Q: What does DFT-r2SCAN give for monoclinic Cs4Cu3F10 in C2?
A: The heat capacity at 50 K and constant volume is 141 J/(mol K), the heat capacity at 100 K and constant volume is 250 J/(mol K), the heat capacity at 200 K and constant volume is 348 J/(mol K), the heat capacity at 298 K and constant volume is 384 J/(mol K), the heat capacity at 600 K and constant volume is 413 J/(mol K) and the heat capacity at 1000 K and constant volume is 420 J/(mol K).

Task: estimate the PBEsol+DMFT result for trigonal VPt4SSe9 in P3m1.
Answer: Sommerfeld coefficient 79.03 mJ/(mol K²)

Task: estimate the PBEsol+DMFT result for HfPdNiAl in F-43m.
Answer: Sommerfeld coefficient 6.888 mJ/(mol K²)

Q: What does r2SCAN, harmonic give for Li4YAs2 in R-3m?
A: The first phonon band gap edge ratio from r2SCAN (upper/lower, 1 when there is no gap) is 1.14, the zero-point energy (r2SCAN) is 48.0 meV/atom and the r2SCAN vibrational entropy at 298 K is 176.4 J/(mol K).

Task: estimate the r2SCAN, harmonic, at constant volume result for cubic ZrN.
Answer: lattice specific heat at 298 K in the harmonic approximation (r2SCAN) 39.8 J/(mol K)
Experimentally, ZrN (Fm-3m) has a heat capacity of 39.6 J/(mol K) (rock salt).

Q: What does PBEsol+DMFT give for tetragonal CuNb2Sb3 in P-4m2?
A: The Sommerfeld coefficient is 9.750 mJ/(mol K²).

Task: estimate the DFT-r2SCAN result for orthorhombic YCuAu in Cmcm.
Answer: E_hull 68 meV/atom, atomisation energy per atom 4.39 eV atom⁻¹, N(EF) 0.44 per eV per atom, bare Sommerfeld coefficient 3.09 mJ/(mol K²), mass density 9.85 g cm⁻³ and DFT+SOC formation energy -0.589 eV atom⁻¹

Q: What does DFT-r2SCAN give for tetragonal La2Pd4GaSn3 in P-4m2?
A: The E_hull is 3 meV/atom, the atomisation energy per atom is 4.55 eV atom⁻¹, the N(EF) is 0.57 per eV per atom, the bare Sommerfeld coefficient is 13.4 mJ/(mol K²), the mass density is 8.52 g cm⁻³ and the DFT+SOC formation energy is -0.860 eV atom⁻¹.

Q: What does PBEsol+DMFT give for orthorhombic ordered CsFe2Sb1.5P0.5 in Amm2?
A: The Sommerfeld coefficient is 35.840 mJ/(mol K²).

Task: estimate the DFT-r2SCAN result for cubic CrMnFeSi in F-43m.
Answer: E_hull 177 meV/atom, atomisation energy per atom 4.10 eV atom⁻¹, N(EF) 0.90 per eV per atom, bare Sommerfeld coefficient 8.52 mJ/(mol K²) and mass density 7.34 g cm⁻³

Q: What does DFT-r2SCAN give for monoclinic La6Pt3Ge in P2_1/m?
A: The E_hull is 60 meV/atom, the atomisation energy per atom is 5.42 eV atom⁻¹, the N(EF) is 0.95 per eV per atom, the bare Sommerfeld coefficient is 22.3 mJ/(mol K²), the mass density is 8.10 g cm⁻³ and the DFT+SOC formation energy is -0.951 eV atom⁻¹.

Q: What does DFT-r2SCAN give for a-Fe-P-Co-B (21 at.% P, 17 at.% Co and 14 at.% B, balance Fe) (remark: a learned potential made the glass)?
A: The lattice vibrational entropy at 300 K is 2.96 k_B per atom and the zero-point energy (ZPE) is 49.0 meV/atom.

Q: What does PBEsol+DMFT give for VAl in Cmmm?
A: The Sommerfeld coefficient is 3.994 mJ/(mol K²).

Q: What does PBEsol+DMFT give for orthorhombic Zr3Ni4Ge4 in Immm?
A: The Sommerfeld coefficient is 9.40 mJ/(mol K²).

Task: estimate the DFT-r2SCAN result for a-Fe-Co-Hf (28 at.% Co and 18 at.% Hf, balance Fe) (remark: a learned potential made the glass).
Answer: lattice vibrational entropy at 300 K 3.88 k_B per atom and zero-point energy (ZPE) 33.3 meV/atom

Q: What does DFT-r2SCAN give for orthorhombic Tb2ReC2 in Pnma (remark: 4f levels left out)?
A: The E_hull is 0.0 meV/atom, the N(EF) is 0.37 per eV per atom, the bare Sommerfeld coefficient is 4.35 mJ/(mol K²), the mass density is 10.49 g cm⁻³ and the DFT+SOC formation energy is -0.540 eV atom⁻¹.

Q: What does DFT-r2SCAN give for monoclinic Mg8RuAg2 in C2/m?
A: The E_hull is 63 meV/atom, the atomisation energy per atom is 2.40 eV atom⁻¹, the N(EF) is 0.39 per eV per atom, the bare Sommerfeld coefficient is 10.0 mJ/(mol K²) and the mass density is 3.99 g cm⁻³.

Task: estimate the DFT-r2SCAN result for rhombohedral WB2 in R-3m.
Answer: min. optical phonon freq. at Γ (imag. as negative) 411.6 cm-1, mean linear thermal expansivity at 300 K 4.109 10⁻⁶/K, linear thermal expansivity normal to the c-axis at 300 K 4.291 10⁻⁶/K, c-axis coefficient of thermal expansion (CTE) at 300 K 3.743 10⁻⁶/K, mean Gruneisen parameter ⟨γ⟩ (300 K) 1.411 and constant-pressure heat capacity (Cp) at 300 K 48.15 J/(mol K)
Experimentally, WB2 (P63/mmc) has a linear thermal expansion coefficient of 4.2 10⁻⁶/K (along c, 300 K, high-temperature X-ray powder diffraction) and a linear thermal expansion coefficient of 3.6 10⁻⁶/K (in the basal plane, 300 K, high-temperature X-ray powder diffraction).

Q: What does DFT-r2SCAN give for orthorhombic LaPtSn2 in Immm?
A: The E_hull is 0.0 meV/atom, the atomisation energy per atom is 4.98 eV atom⁻¹, the N(EF) is 0.38 per eV per atom, the bare Sommerfeld coefficient is 3.56 mJ/(mol K²), the mass density is 9.51 g cm⁻³ and the DFT+SOC formation energy is -0.939 eV atom⁻¹.

Q: What does DFT-r2SCAN give for tetragonal Fe3Pd4Cu in P4/mmm?
A: The E_hull is 22 meV/atom, the atomisation energy per atom is 4.41 eV atom⁻¹, the N(EF) is 0.59 per eV per atom, the bare Sommerfeld coefficient is 11.20 mJ/(mol K²) and the mass density is 10.03 g cm⁻³.

Q: What does PBEsol+DMFT give for IrNi5 in P-62m (-0.75% biaxial strain in the (0001) plane)?
A: The Sommerfeld coefficient is 54.156 mJ/(mol K²).

Q: What does PBEsol+DMFT give for tetragonal MgSc2Fe in P4/mmm?
A: The Sommerfeld coefficient is 5.092 mJ/(mol K²).

Q: What does r2SCAN+rVV10 give for orthorhombic La3BiSb2 in Immm?
A: The E_hull is 1 meV/atom, the atomisation energy per atom is 4.92 eV atom⁻¹, the N(EF) is 0.08 per eV per atom, the bare Sommerfeld coefficient is 1.08 mJ/(mol K²), the mass density is 6.81 g cm⁻³ and the DFT+SOC formation energy is -1.450 eV atom⁻¹.

Q: What does DFT-r2SCAN give for cubic CaRh2Sn in Fm-3m?
A: The phonon entropy at 50 K is 13.2 J/(mol K), the phonon entropy at 100 K is 47.6 J/(mol K), the phonon entropy at 200 K is 102.4 J/(mol K), the phonon entropy at 298 K is 139.2 J/(mol K), the phonon entropy at 600 K is 207.2 J/(mol K) and the phonon entropy at 1000 K is 257.6 J/(mol K).

Task: estimate the a learned potential, harmonic, at constant volume, without any electrons' part, on a structure that the potential relaxed and DFT didn't result for rhombohedral Sc3Ga4O10 in R-3m.
Answer: MLIP harmonic CV(298 K) 325 J/(mol K)

Q: What does DFT-r2SCAN give for orthorhombic BaMn2N3 in Cmcm?
A: The E_hull is 144 meV/atom, the atomisation energy per atom is 4.41 eV atom⁻¹, the N(EF) is 0.27 per eV per atom, the bare Sommerfeld coefficient is 3.78 mJ/(mol K²) and the mass density is 5.15 g cm⁻³.

Task: estimate the r2SCAN+rVV10 result for orthorhombic Sr5As2OSe in Cmc2_1.
Answer: heat capacity at 50 K and constant volume 90.9 J/(mol K), heat capacity at 100 K and constant volume 162.0 J/(mol K), heat capacity at 200 K and constant volume 202.5 J/(mol K), heat capacity at 298 K and constant volume 213.3 J/(mol K), heat capacity at 600 K and constant volume 221.4 J/(mol K) and heat capacity at 1000 K and constant volume 223.2 J/(mol K)

Task: estimate the DFT-r2SCAN result for TlCuAsO4 in C2/c.
Answer: heat capacity at 50 K and constant volume 41.3 J/(mol K), heat capacity at 100 K and constant volume 73.5 J/(mol K), heat capacity at 200 K and constant volume 112.7 J/(mol K), heat capacity at 298 K and constant volume 134.4 J/(mol K), heat capacity at 600 K and constant volume 161.0 J/(mol K) and heat capacity at 1000 K and constant volume 169.4 J/(mol K)

Task: estimate the r2SCAN+rVV10, harmonic, at constant volume result for rhombohedral ordered BeSe0.8S0.2 in R3m.
Answer: lattice specific heat at 298 K in the harmonic approximation (r2SCAN) 38.6 J/(mol K)

Task: estimate the DFT-r2SCAN result for Ag2Mn2GeS6 in C2/m.
Answer: heat capacity at 50 K and constant volume 76 J/(mol K), heat capacity at 100 K and constant volume 154 J/(mol K), heat capacity at 200 K and constant volume 229 J/(mol K), heat capacity at 298 K and constant volume 252 J/(mol K), heat capacity at 600 K and constant volume 268 J/(mol K) and heat capacity at 1000 K and constant volume 272 J/(mol K)

Task: estimate the DFT-r2SCAN result for tau-Co20Al3B6.
Answer: heat capacity at 50 K and constant volume 72 J/(mol K), heat capacity at 100 K and constant volume 273 J/(mol K), heat capacity at 200 K and constant volume 508 J/(mol K), heat capacity at 298 K and constant volume 606 J/(mol K), heat capacity at 600 K and constant volume 690 J/(mol K) and heat capacity at 1000 K and constant volume 710 J/(mol K)

Q: What does r2SCAN+rVV10 give for non-crystalline Sb-Te-Ge (36 at.% Te and 27 at.% Ge, balance Sb) (remark: a learned potential made the glass)?
A: The lattice vibrational entropy at 300 K is 5.57 k_B per atom and the zero-point energy (ZPE) is 20.4 meV/atom.